Calculated properties

| formula | space group | functional | compression modulus [GPa] | expt. |
|---|---|---|---|---|
| NiGeO₃ | R32, No. 155 | DFT-PBEsol | 217 | - |
| FeF₃ | Fd3̄m, No. 227 | r2SCAN+U | 59 | FeF3 (R-3c): bulk modulus 12 GPa (powder, high-pressure energy-dispersive X-ray diffraction) |
| SrTeS₃ | Pna2₁, No. 33 | DFT-r2SCAN | 28 | - |
| KYNiCl6 | P312 | PET-OMat-S (machine-learned potential) | 17 | - |
| Ca₃Cu₃(PO₄)₄ | P2₁/c, No. 14 | DFT-r2SCAN | 76 | - |
| Bi3Ga5O12 | Ia-3d | DFT-r2SCAN | 163 | - |
| Mn3Cr2V(PO4)6 | P1 | r2SCAN+U | 141 | - |
| Ca₂SnSe₄ | Pnma, No. 62 | r2SCAN+rVV10 | 37 | - |